- SnGa₃In₄Ba₂ (space group P4̄m2): DFT-r2SCAN bulk modulus K 44 GPa
- Hf₃Ba₄S₁₀ (space group I4/mmm), free carriers (electrons): HSE06 + spin-orbit coupling Seebeck coefficient at 300 K and a carrier concentration of 1e+18 cm⁻³ -425 μV K⁻¹, Seebeck coefficient at 300 K and a carrier concentration of 1e+19 cm⁻³ -231 μV K⁻¹, Seebeck coefficient at 300 K and a carrier concentration of 1e+20 cm⁻³ -63 μV K⁻¹
- TiAl (101) coating on matlockite-type BiOCl (001): r²SCAN+rVV10 (remark: this method failed its lab check) work of separation W_sep 0.44 J/m^2, interfacial work of adhesion (bounded above by 2γ of the metal) 0.44 J/m^2, contact angle θ 142 deg
- Mg₇Pt (space group Fm3̄m): optB88-vdW (remark: doubtful: it includes the strain energy of another functional's geometry) E_f -0.19 eV per atom
- Cu₂Ti₃ (space group I4/mmm), pressure: 4 GPa: DFT-r2SCAN volumetric strain -2.791 %
- CdHg₂Te₂Se (space group Cmc2₁): DFT-r2SCAN theoretical band gap 0.00 eV
- ZrTiAsP (space group P63mc): DFT-r2SCAN number of electrons in occupied 4p states per As atom 3.8, centroid of the occupied As 4p PDOS (EF = 0) -3.27 eV, number of electrons in occupied 3p states per P atom 3.8, centroid of the occupied P 3p PDOS (EF = 0) -4.12 eV
- Zn₆Au₂Mn (space group C2/m): DFT-r2SCAN theoretical band gap 0.00 eV
- InAl4Sb5 (space group Imm2): r²SCAN+rVV10 and r²SCAN Fröhlich polaron coupling constant for holes 0.140, hole polaron stabilization energy 4.6 meV, averaged LO-phonon energy ELO 33 meV
- Ba₃Si₆O₁₂N₂(112̄1) slab (space group P3̄), top layer N, then SiO: DFT-r2SCAN outward relaxation of surface N atoms relative to the slab center 0.09 Å
- AgCo₇ (space group Fm3̄m), in the Rh₇Ag lattice: PBEsol+DMFT maximum long-time d-shell magnetic moment in the paramagnetic phase 1.895 Bohr magnetons, largest instantaneous d-shell magnetic moment 1.994 Bohr magnetons
- Ga₄PtIr (space group I4₁/amd): DFT-r2SCAN Fermi-level DOS projected onto Ir 5d orbitals (per eV per Ir atom) 0.54, Fermi-level DOS projected onto Pt 5d orbitals (per eV per Pt atom) 0.27, Fermi-level DOS projected onto Ga 4s orbitals (per eV per Ga atom) 0.058, Fermi-level DOS projected onto Ga 4p orbitals (per eV per Ga atom) 0.35
- NbAgRbBr₆ (space group P3̄1c): r²SCAN+rVV10 number of electrons in occupied 4p states per Rb atom 6.0, rubidium 4p band centre (filled states only, valence band top at zero) -10.90 eV, number of electrons in occupied 4d states per Ag atom 9.9, silver 4d band centre (filled states only, valence band top at zero) -2.79 eV, number of electrons in occupied 4d states per Nb atom 3.6, number of electrons in occupied 4p states per Br atom 5.4
- Pt₂Pd₄La₂Ge (space group I4/mmm): DFT-r2SCAN Bader partial charge averaged over La sites 1.67 e, Bader partial charge averaged over Pd sites -0.48 e, Bader partial charge averaged over Pt sites -0.89 e, Bader partial charge averaged over Ge sites 0.35 e
- IrRh₅Mo₂ (space group Amm2), 193Ir Mössbauer effect: DFT-r2SCAN Ir isomer shift relative to Ir metal 1.02 mm/s
- PdAcSi₃ (space group I4mm): DFT-r2SCAN average Bader volume of Ac 23.2 Å3, average Bader volume of Pd 20.6 Å3, average Bader volume of Si 17.6 Å3
- Hf2V4Ge3C3 (space group C2/c): DFT-r2SCAN maximum ρλ over the transport axes 36.1 ×10⁻¹⁶ Ω m²
- MoTaN (space group P4/nmm): DFT-r2SCAN nearest-neighbour bond length d(Mo–N) 2.19 Å, nearest-neighbour bond length d(Ta–N) 2.20 Å
- InHf₃B (space group Pm3̄m): DFT-r2SCAN shear modulus 95.2 GPa, Young's modulus 230 GPa, Poisson's ratio 0.21, ρ_calc 11.4 g/cc, bulk modulus (K) 132 GPa, universal anisotropic index 0.24
- SrV2O2F8 (space group C2/m), holes: HSE06 + spin-orbit coupling (remark: The holes are so heavy that they may hop rather than move in bands, which the calculation assumes) Seebeck coefficient at 600 K and a carrier concentration of 1e+18 cm⁻³ 857 μV K⁻¹, Seebeck coefficient at 600 K and a carrier concentration of 1e+19 cm⁻³ 659 μV K⁻¹, Seebeck coefficient at 600 K and a carrier concentration of 1e+20 cm⁻³ 460 μV K⁻¹, Seebeck coefficient at 600 K and a carrier concentration of 1e+21 cm⁻³ 261 μV K⁻¹
- β-Ga₂O₃, Cl replacing O adjacent to Fe replacing Ga (Cl_O–Fe_Ga): DFT-HSE06 binding energy for Fermi level at the host's own trapped hole's level (positive if bound) -0.37 eV, binding energy for Fermi level in the middle of the gap (positive if bound) 0.03 eV, binding energy for Fermi level at the conduction band minimum (positive if bound) 0.79 eV, binding energy for neutral defects (positive if bound) 1.18 eV
- Sc2Nb (space group C2/m): DFT-r2SCAN maximum ρλ over the transport axes 36.3 ×10⁻¹⁶ Ω m²
- ZrSn₂SiO₆ (space group R3): DD-r²SCANH theoretical band gap 3.59 eV
- cubic CsBr (110) covered by fluorite CaF₂ (110): r²SCAN+rVV10 work of separation W_sep 0.32 J/m^2, closest atomic contact across the interface 2.99 Å, interface dipole 0.16 eV
- rock salt BaO: DFT (LDA) νH 0.296, speed of sound (longitudinal, polycrystalline) 4.738 km s⁻¹, polycrystalline transverse sound velocity 2.549 km s⁻¹, elastic Debye temperature θD 310.5 K [experiment: Poisson's ratio = 0.287 (rock salt, 296 K, adiabatic, Hill average of single-crystal constants, ultrasonic pulse), longitudinal speed of sound = 4.523 km/s (rock salt, 298 K, adiabatic, Hill average of single-crystal constants, ultrasonic pulse), transverse speed of sound = 2.43 km/s (rock salt, 298 K, adiabatic, Hill average of single-crystal constants, ultrasonic pulse), Debye temperature = 291.6 K (rock salt, 298 K, from elastic constants, Hill average of single-crystal constants)]
- C28H24N8O10Zn (space group P-1): r²SCAN+rVV10 shifted to the HSE06 gap direct absorption onset at α = 1 μm⁻¹ 2.97 eV, theoretical absorption onset energy minus bandgap 0.03 eV, direct absorption onset at α = 10 μm⁻¹ 3.76 eV, 589 nm absorption coefficient due to k-conserving transitions 0.00 per μm, ideal solar conversion efficiency of a 0.5 micron thick PV cell without phonon-assisted absorption 3.0 %
- CuDyS₂ (space group Pnma), 300 K: DFT-r2SCAN cubic anharmonicity of the forces at classical thermal amplitudes as a percentage of the harmonic term 22, four-phonon percentage of the total scattering rate of heat-carrying phonons 19, percentage of lattice thermal conductivity from wave-like tunnelling 9
- TaYO₄ (space group Cmc2₁): DFT-HSE06 E_f -3.37 eV per atom [experiment: TaYO4 (M' monoclinic, P2/c): formation enthalpy = -2067 kJ/mol (powder, 298 K, oxide melt solution calorimetry with literature oxide enthalpies)]
- Al₄InAs₃Sb₂(1 0 0) slab (space group C2), 9.4 Å thick film: DFT-PBEsol surface ionisation energy 4.99 eV
- GaMoTa₂ (space group P4/mmm): DFT-r2SCAN Fermi-level DOS projected onto Ta 5d orbitals (per eV per Ta atom) 0.83, Fermi-level DOS projected onto Mo 4d orbitals (per eV per Mo atom) 0.36, Fermi-level DOS projected onto Ga 4s orbitals (per eV per Ga atom) 0.020, Fermi-level DOS projected onto Ga 4p orbitals (per eV per Ga atom) 0.14
- Cu₂MgCe (space group P6₃/mmc): DFT-r2SCAN net spin moment 0.03 Bohr magnetons per atom
- NbSeS (space group R3m), 1 + 1 superlattice: rev-vdW-DF2 near-Fermi-level density of states (DOS, window half-width ≈ 0.4 eV) 0.727 states/eV per atom, Hill shear modulus 27.59 GPa, Hill-averaged Young's modulus 69.80 GPa, C11 160.3 GPa, C12 53.77 GPa, C13 10.20 GPa